* zinc-blende ZnSe (F-43m): r²SCAN0 bulk modulus 67 GPa [experimental value: bulk modulus 60 GPa (zincblende)]
* Hg2MgTe3 (P-3m1): MACE-MPA-0 (machine-learned potential) lowest optical phonon at the zone centre (negative if imaginary) -40.54 cm⁻¹
* Pt2RhTi (P4/mmm): DFT (r2SCAN) field gradient Vzz (Ti) 0.14 ×10²¹ V/m², field gradient's asymmetry (Ti) 0.00, quadrupole coupling size (Ti) 0.837 MHz, highest NQR line (Ti) 0.179 MHz, field gradient Vzz (Rh) -3.07 ×10²¹ V/m², field gradient's asymmetry (Rh) 0.00
* monoclinic WZnO4: a hybrid's calculation of manganese's light (HSE06 ΔSCF on r²SCAN+U's structure, scaled to measurement) energy of Mn²⁺'s emission 1.768 eV
* CoBi3O6 (Cmc21): r²SCAN+U electron density of states mass 5.5 m_e, effective density of conduction states at 300 K 3.3e+20 per cm³, distance to the next conduction band of its spin 0.01 eV, hole mass 4.7 m_e, hole density of states mass 8.5 m_e, effective density of valence states at 300 K 6.2e+20 per cm³
* TbSb (Fm-3m): r²SCAN + spin-orbit coupling (remark: The undoped crystal's own electrons and holes change the coefficient by 10 μV/K or more up to 10²¹ per cm³ at 300 K, up to 10²¹ at 600 K and up to 10²¹ at 900 K, and the second set's often at heavier doping and lower temperature too. Those values, of which some even have their sign reversed, hang on the overlap, and on giving electrons and holes the same relaxation time. r2SCAN can close a real gap. In the DFT code and without spin-orbit coupling, HSE06 gives these bands no gap) undoped Seebeck coefficient with scattering by density of states (300 K) -4 μV/K, undoped Seebeck coefficient with scattering by density of states (600 K) -6 μV/K, undoped Seebeck coefficient with scattering by density of states (900 K) -8 μV/K
* CaFe5O22P5 (P-1): r²SCAN+U calculated band gap 1.1 eV
* Er5Ge3C (P63/mcm): DFT (r2SCAN) resistivity times mean free path along worst axis 63.6 ×10⁻¹⁶ Ω m²
* BaRuSbO6 (P312), at 600 K: DFT (r2SCAN) cubic forces at classical thermal displacements percent of harmonic 20, four phonon percent of heat carrying phonons scattering 12, tunnelling percent of conductivity 9
* Rb7DyFe6O2(PO4)8 (P-1): hybrid DFT (HSE06) (remark: 4f moments left out) sizes of the largest moments within atomic spheres (Fe) 4.03 μB, sizes of the largest moments within atomic spheres (O) 0.10 μB
* chalcopyrite AlAgTe2, temperature: 300, mass of: Ag, mass: 197.0: Boltzmann equation in r²SCAN+rVV10, with Ag's mass set to 197 share of the lattice thermal conductivity that is tunnelling between modes at 300 K by the Boltzmann equation in r2SCAN, with one element's mass changed 6.75 %, share of the heat-carrying phonons' scattering that is by four-phonon collisions at 300 K by the Boltzmann equation in r2SCAN, with one element's mass changed 25.1 %, free path beyond which half of the heat is carried at 300 K by the Boltzmann equation in r2SCAN, with one element's mass changed 49.0 nm, lattice thermal conductivity along a at 300 K by the Boltzmann equation in r2SCAN, with one element's mass changed 1.06 W/(m K), lattice thermal conductivity along b at 300 K by the Boltzmann equation in r2SCAN, with one element's mass changed 1.06 W/(m K), lattice thermal conductivity along c at 300 K by the Boltzmann equation in r2SCAN, with one element's mass changed 0.96 W/(m K)
* ErRb5Br8 (C2/m): the Bethe-Salpeter equation (on r²SCAN's bands) binding energy of the lowest singlet exciton by the Bethe-Salpeter equation 1.376 eV, height of the lowest singlet exciton above the lowest triplet 190.4 meV, best-polarised oscillator strength of the first bright exciton 1.0 per nm³, total oscillator strength of the first bright exciton 0.33 per nm³, separation of the lowest singlet from the first that isn't dark 195 meV, height of the first bright exciton above the lowest singlet 310 meV
* ZnHgMg4Te6 (P3m1): TASK electron effective mass 0.18 m_e
* Cu2Nb, thin film exposing the (110) face, about 10 Å thick ({100} on the underlying cubic axes): DFT (PBEsol) work function 4.3 eV
* La2Te2S (Ibam): r²SCAN+rVV10 gap slope with pressure -76.3 meV/GPa, calculated gap slope with log volume 3.94 eV, calculated least direct gap slope with log volume 5.24 eV, hydrostatic bulk modulus 51.6 GPa
* Ag2UO10P2 (C2/m): DFT (r2SCAN) sizes of spin moments (with spin-orbit coupling, Ag) 0.45 μB
* orthorhombic SiS2: r²SCAN+rVV10 formation energy -0.7 eV/atom [experimental value: formation enthalpy -250.6 kJ/mol (298 K)]
* La2PdPt3P4 (P-4m2): DFT (r2SCAN) field gradient Vzz (La) -3.20 ×10²¹ V/m², field gradient's asymmetry (La) 0.45, quadrupole coupling size (La) 16.0 MHz, highest NQR line (La) 3.35 MHz
* NpAc2Tl3S6 (C2/m): r²SCAN+rVV10 volume 30 Å³/atom
* BiPd2Ca5 (I4/mcm): DFT (r2SCAN) interband ε2 (3 eV) 8.9, interband ε2 (5 eV) 4.9
* ZrTi4Ir5 (P4/mmm): DFT (r2SCAN) plasma frequency 4.38 eV, rms Fermi velocity 3.97 ×10⁵ m/s, resistivity times mean free path 11.5 ×10⁻¹⁶ Ω m², lowest plasma frequency 4.15 eV, highest plasma frequency 4.49 eV, resistivity times mean free path along best axis 10.9 ×10⁻¹⁶ Ω m²
* TiBaTl2S4 (Pmn21): r²SCAN+rVV10 field gradient Vzz (Tl) -16.4 ×10²¹ V/m², field gradient's asymmetry (Tl) 0.52, field gradient Vzz (Ba) 8.14 ×10²¹ V/m², field gradient's asymmetry (Ba) 0.63, quadrupole coupling size (Ba) 46.5 MHz, highest NQR line (Ba) 24.7 MHz
* SnLa4As2Se (P2/m): r²SCAN+rVV10 electrons per atom (filled shells, La 5d) 2.0, electrons per atom (filled shells, La 4f) 0.1, band centre from the Fermi level (filled shells, La 4f) -1.61 eV, electrons per atom (filled shells, Sn 5s) 1.4, band centre from the Fermi level (filled shells, Sn 5s) -6.49 eV, electrons per atom (filled shells, Sn 5p) 3.0
* rhombohedral MoS2: r²SCAN+rVV10 elastic constant (C11) 233 GPa, elastic constant (C12) 61.9 GPa, elastic constant (C13) 13.1 GPa, elastic constant (C33) 44.7 GPa, elastic constant (C44) 16.1 GPa, elastic constant (C14) 3.8 GPa [experimental value: C33 48.32 GPa (3-layer polytype, Raman interlayer breathing modes), C44 16.9 GPa (3-layer polytype, Raman interlayer shear modes)]
* GaAu5 (Cmmm): DFT (r2SCAN) absorption of a small sphere in water (400 to 700 nm) 23 μm²/μm³, absorption of a small sphere in water (700 to 1350 nm) 2.4 μm²/μm³
* MnU3Sb5 (P63/mcm): DFT (r2SCAN) site moments (U) 2.53 μB, site moments (Mn) 4.09 μB
* GeSe3 (P21/m): SOGGA density of states within about 0.2 eV of the Fermi level 0.079 states/eV per atom
* Mn5MoTa6 (Cmmm): DFT (r2SCAN) volume 15 Å³/atom
* TiBa2O4 (P21/c), substitutional Sm on the Ba site, site 4e at 0.03 -0.0 0.3, in the growth that favours it most: r²SCAN with HSE06 band edges formation energy with Fermi level at valence band top (charge +1) -3.67 eV, formation energy with Fermi level at valence band top (charge -2) 11.73 eV, formation energy with Fermi level at valence band top (charge -3) 17.83 eV
* Co2Zr3Ge4 (C2/m): DFT (r2SCAN) elastic constant (C46) 9.7 GPa
* Ga5P3Se3 (Pmm2), valence-band holes: HSE06 + spin-orbit coupling Seebeck coefficient at 300 K (doping 1e+18 per cm³) 520 μV/K, Seebeck coefficient at 300 K (doping 1e+19 per cm³) 322 μV/K, Seebeck coefficient at 300 K (doping 1e+20 per cm³) 130 μV/K, Seebeck coefficient at 300 K (doping 1e+21 per cm³) 24 μV/K
* CeCmO4 (P4/nmm): DFT (r2SCAN) calculated band gap 0.0 eV